crystal, space group, case, theory, remark, result, measured
"a-In–Ge–Te–Se (13 at.% In, 10 at.% Ge, 16 at.% Te and 61 at.% Se)", -, -, r²SCAN+rVV10, a learned potential made the glass, ρ 4.924 g/cc; Young's modulus 19.256 GPa; average atomic coordination 2.733; bond length averaged over all bonds 2.560 Å; formation energy -0.207 eV/atom, -
tetragonal BaPbTi₂O₆, "I4mm, #107", -, r²SCANh, -, calculated E_g 3.1 eV, -
CaHgAl4Ge2, R-3m, -, PBEsol, -, cell volume per atom 21 A^3/atom, -
rhombohedral Hf₃TiSe₈, "R3̄m, #166", "freestanding sheet, 1 layer", HSE06+D3, -, cleavage energy 0.2 J/m^2, -
MgRh6P4, P-6m2, -, r2SCAN, -, avg. Bader charge (Mg) 1.67 e; avg. Bader charge (Rh) -0.15 e; avg. Bader charge (P) -0.19 e, -
tetragonal Bi₃S₃O₂, "I4/mmm, #139", "+2.4% biaxial strain in the (001) plane, other dimensions held", rVV10, -, minimum optical phonon frequency ω_min at the Γ point (imaginary modes negative) -67.51 cm-1, -
trigonal Ti₂N (dititanium nitride), "P3̄m1, #164", -, TM, -, cell volume per atom 12 A^3/atom, Ti2N (I41/amd): volume 12.58 Å³/atom (diffraction)
monoclinic Rb₂AuCuSe₂, "C2/m, #12", -1% uniaxial strain along [100], PBEsol, -, cell volume per atom 33 A^3/atom, -
(112̄0) trigonal Zr₄CSb₂As surface, "P3̄m1, #164", 9.0 Å film, HSE06, -, N(E) within ~0.2 eV of E_F 0.336 states/eV per atom, -
tetragonal Ag₂CoSiTe₄, "I4̄2m, #121", +0.8% biaxial strain in the (001) plane, PBEsol, -, calculated E_g 0.0 eV, -
skutterudite IrP3, Im-3, electrons, r²SCAN + spin-orbit coupling, "The undoped crystal's own electrons and holes change the coefficient by 10 μV/K or more up to 10¹⁹ per cm³ at 600 K and up to 10²⁰ at 900 K, and the second set's often at heavier doping and lower temperature too. Those values, of which some even have their sign reversed, hang on the gap, and on giving electrons and holes the same relaxation time. r2SCAN usually makes a gap too narrow. HSE06 gives these bands a gap of 0.78 eV", 900 K Seebeck coefficient when doped to 1e+18 carriers per cubic centimeter 121 μV/K; 900 K Seebeck coefficient when doped to 1e+19 carriers per cubic centimeter 20 μV/K; 900 K Seebeck coefficient when doped to 1e+20 carriers per cubic centimeter -331 μV/K; 900 K Seebeck coefficient when doped to 1e+21 carriers per cubic centimeter -180 μV/K, -
(101̄1) rhombohedral BiInTe₂ surface, "R3m, #160", "Te-terminated, with In beneath and, on the other side, Te-terminated, with Bi beneath", r²SCAN+rVV10, -, "mean surface excess energy per unit area 0.44 J/m^2; average of the principal surface stresses (mean of both faces, tension positive) 0.5 N/m", -
monoclinic BaNi(PO₄)₂, "C2/m, #12", -, r²SCAN+U, -, EFG tensor eigenvalue V_zz for Ba -13.8 ×10²¹ V/m²; quadrupole asymmetry parameter for barium 0.33; absolute value of the nuclear quadrupole coupling constant of barium 79.0 MHz; highest nuclear quadrupole resonance frequency of barium 40.2 MHz; EFG tensor eigenvalue V_zz for Ni -1.06 ×10²¹ V/m²; quadrupole asymmetry parameter for nickel 0.60, -
"junction between Ga₀.₈₇₅Al₀.₁₂₅P and AlP, (001) orientation, at the in-plane lattice constant of GaP", -, -, HSE06 + spin-orbit coupling, -, conduction band step from Ga0.875Al0.125P to AlP -0.546 eV; valence band step from AlP to Ga0.875Al0.125P 0.520 eV; calculated E_g(Ga0.875Al0.125P) 2.230 eV; calculated E_g(AlP) 2.204 eV, -
rhombohedral Ni₃Cu, "R3̄m, #166", -, r2SCAN, -, average interband dielectric loss factor ε″ over the 800–2500 nm band 38, -
Li2CoO3, C2/m, -, HSE06, -, calculated minimum direct energy gap 2.82 eV, -